Simulation summary

Compound, Symmetry, System, Functional, Remark, Result, measured
monoclinic intermetallic Ni6IrCu2, "C2/m, no. 12", Ir-193 Moessbauer spectrometry, r2SCAN, -, Ir Mössbauer shift δ (w.r.t. Ir metal) 1.27 mm/s, -
orthorhombic intermetallic CoNiPt2, "Cmmm, no. 65", -, r2SCAN + spin-orbit coupling, -, total spin magnetisation (μ₀M_spin) 0.83 T, -
tetragonal scheelite bismuth vanadate, -, uniaxially strained by -1% along [001], PBEsol, without LO-TO splitting, maximum zone-center phonon frequency (no LO-TO splitting) 809 cm-1, "unstrained BiVO4 (monoclinic scheelite (clinobisvanite), C2/c): highest zone-centre phonon 826 cm⁻¹ (powder, Raman spectroscopy)"
Sc3Au9Zn2, Immm, -, r2SCAN, -, real relative permittivity (n² − k²) at 633 nm -8.3; ε″(633 nm) 13, -